Crystal, Space group, System, Functional, Result, measured
hexagonal close-packed Ti, -, "-3.6% biaxial strain in (0001), no Poisson relaxation", DFT (LDA), theoretical band gap 0.00 eV, "unstrained Ti (P63/mmc): band gap 0 eV (a metal, no gap)"
Co2IO6, P42nm, -, DFT-r2SCAN, mass density 6.23 g/cm^3; E_coh 3.85 eV atom⁻¹, -